In experiments on TaC (Fm-3m), the plasma energy is 7.9 eV (fit to optical phase data). At the GGA-PBE level, rock-salt TaC [Fm-3m, #225] shows a density of states within about 0.2 eV of the Fermi level of 0.321 states/eV per atom, a mean Fermi velocity of 9.445 10⁵ m/s, a Drude plasma energy (mean over directions) of 8.142 eV and a resistivity times mean free path, ρλ (mean over directions) of 7.074 10⁻¹⁶ Ω m². According to r²SCAN, Ni2ZnB [C2/m, #12] (non-spin-polarized) has a density of 8.15 g/cm³, a cohesive energy of 4.53 eV/atom and a states at Fermi level of 0.34 per eV per atom. As measured, KLiSO4 (P63) has a density of 2.39 g/cm³ (hexagonal). According to r2SCAN0, hexagonal KLiSO4 has a theoretical least direct gap of 8.48 eV, a density of 2.43 g/cm³ and an energy above competing phases of -10 meV/atom. At the DFT-LDA level, half-Heusler MgNiSb shows a volume of 17.4 Å³ per atom. According to GGA-PBEsol, monoclinic YNbO4 (uniaxially strained by +2.25% along [001], zero transverse strain) has a static dielectric constant of 21.9. At the GGA-PBEsol level, tetragonal PtS (biaxially strained by -1.5% in the (001) plane) shows an energy relative to the unstrained cell of 4.192 meV/atom and a mean in-plane stress, positive in tension of -2.399 GPa. According to rev-vdW-DF2, As2Te3 [C2/m, #12] has a magnetic moment of 0.00 μB per atom. According to r²SCAN, Sr4Ni3C5 [C2/m, #12] has a formation energy of -0.19 eV per atom. At the revPBE+D3(BJ) level, cubic CdTe [F-43m, #216] (biaxially strained by +1.5% in the (001) plane) shows an energy relative to the unstrained cell of 1.544 meV/atom and a mean in-plane stress, positive in tension of 0.483 GPa. According to DFT-LDA, an isolated sheet of 1T-CrTe2 [P-3m1, #164] (layer count 1) has a density of states within about 0.2 eV of the Fermi level of 0.727 states/eV per atom, a spin polarisation near the Fermi level of 73.98 % and a largest spin moment on one atom of 2.553 μB. At the GGA-PBEsol level, NaLi2Sb [Fm-3m] (at 7.5 GPa) (remark: without LO-TO splitting) shows a highest zone-center phonon of 372 cm⁻¹. In the lab, unstrained SiC (4H, P63mc) shows a thermal conductivity of 345 W/(m K) (single crystal, along c, 300 K, semi-insulating). In the lab, unstrained SiC (6H, P63mc) shows a thermal conductivity of 490 W/(m K) (single crystal, in the basal plane, 300 K, high purity). In the lab, unstrained SiC (phase not stated) shows a thermal conductivity of 490 W/(m K) (300 K). According to PET-OMat-S+D3(BJ) (machine-learned potential), wurtzite SiC (biaxially strained by -2.25% in the (10-10) plane) has a lowest optical phonon at the zone centre (negative if imaginary) of 246.1 cm⁻¹, a mean lattice thermal conductivity at 300 K of 681.0 W/(m K), a lattice thermal conductivity across the c axis at 300 K of 711.1 W/(m K), a lattice thermal conductivity along the c axis at 300 K of 620.9 W/(m K) and a mean lattice thermal conductivity at 300 K with a single isotope of each element of 783.1 W/(m K). At the r2SCAN+rVV10 level, CdCl2-type CdBr2 shows a volume of 28.8 Å³ per atom. At the r²SCAN level, CaCu2Ga [Pnma, #62] shows a volume of 17.6 Å³ per atom. In experiments on LiZnPS4 (I-4), the volume is 20.96 Å³/atom (diffraction). At the GGA-PBEsol level, LiZnPS4 [I-4, #82] shows a volume of 20.8 Å³ per atom. At the Boltzmann equation in r2SCAN level, ZrCuSiAs-type LaZnAsO (temperature: 300, grain: 20) shows a mean lattice thermal conductivity at 300 K by the Boltzmann equation in r2SCAN of 6.14 W/(m K), a lattice thermal conductivity in its worst direction at 300 K by the Boltzmann equation in r2SCAN of 3.16 W/(m K), a ratio of the best direction's lattice thermal conductivity to the worst's at 300 K by the Boltzmann equation in r2SCAN of 2.41, a mean width of the phonons, as a share of their frequency, at 300 K by the Boltzmann equation in r2SCAN of 2.0 %, a share of the lattice thermal conductivity that is tunnelling between modes at 300 K by the Boltzmann equation in r2SCAN of 2 % and a lattice thermal conductivity in r2SCAN at 300 K in grains of 20 nm of 2.9 W/(m K).